Calculated properties

HSE predicts that MnNp2N3 (space group Immm) has a calculated band gap of 0.0 eV.
r2SCAN+D3(BJ) gives AuInTe2 (space group P1) a calculated band gap of 0.7 eV.
r²SCAN predicts that RbRhAs2O7 (space group P-1) has a calculated band gap of 1.8 eV.
TASK predicts that Hg3Cd3SSe5 (space group P3m1) has a calculated band gap of 0.7 eV.
HSE predicts that C18H14N2O3 (space group P-1) has a calculated band gap of 3.5 eV.
r²SCAN gives the (11-20) surface of CuFeSb (space group R3m) (4.1 Å film) a calculated band gap of 0.0 eV.
HSE gives a random alloy of Bi1.25As0.75S3 (space group Pnma) a calculated band gap of 2.2 eV.
HSE gives RbLi2AcSb2 (space group P-3m1) a calculated band gap of 1.3 eV.
HSE gives HfPd6Al (space group Amm2) a calculated band gap of 0.0 eV.
HSE predicts that 1T-zirconium(IV) telluride (space group P-3m1) has a calculated band gap of 0.0 eV.
HSE predicts that Ca2InSbO6 (space group C2/m) has a calculated band gap of 3.9 eV. In the lab, Ca2InSbO6 (P21/c) shows a band gap of 4.5 eV (powder, diffuse reflectance).
HSE predicts that Ag2BeSnS4 (space group I-42m) has a calculated band gap of 1.4 eV.